B2 MnRh, 120° spiral spin structure by DFT-PBEsol => calculated band gap 0.0 eV
CsRb2Bi [Fm-3m] by DFT-HSE06 => calculated band gap 0.8 eV
In3GaPSb3 [Pm], on the lattice of In3GaAsSb3 by DFT-r2SCAN => calculated band gap 0.0 eV
AlB3P2As2 [P3m1], +2% biaxial strain parallel to (0001), zero out-of-plane strain by MN15-L (remark: doubtful: so small a gap may close between the k-points) => calculated band gap 0.0 eV
AgCuHgGeS4 [I-4] by DFT-HSE06 => calculated band gap 1.3 eV
PdNi3(11-20) surface [R-3m], thickness t = 5.1 Å by DFT-HSE06 => calculated band gap 0.0 eV
AuSnAs(11-20) surface [P3m1], thickness t = 7.8 Å by DFT-r2SCAN => calculated band gap 0.0 eV
CaFe2(PO4)2 [C2/c] by DFT-HSE06 => calculated band gap 3.8 eV
Ba3ZnO4 [Pnma] by an optimally tuned hybrid with spin-orbit coupling => calculated band gap 5.0 eV
zinc blende GaP by DFT-HSE06 => calculated band gap 2.3 eV; vs experiment: band gap 2.24 eV (sphalerite, 298 K)
C16H9N3O2S2 [P21] by DFT-HSE06 => calculated band gap 2.2 eV
Rb3CmSb2O6 [P-3m1] by DFT-HSE06 => calculated band gap 3.6 eV
In5AlAs4Sb2 [Pm] by DFT-r2SCAN => calculated band gap 0.0 eV
hexagonal diamond Si [P6_3/mmc], ε_biax = +1.5% in the (0001) plane by DFT-HSE06 => calculated band gap 1.0 eV; vs experiment: unstrained Si (4-layer polytype, P63/mmc): band gap 1.2 eV (optical transmission)
NbBr5 [P-1] by HSE06+D3 => calculated band gap 2.4 eV; vs experiment: NbBr5 (phase not stated): band gap 2.0 eV
C14H12N2O5 [P-1] by DFT-HSE06 => calculated band gap 3.1 eV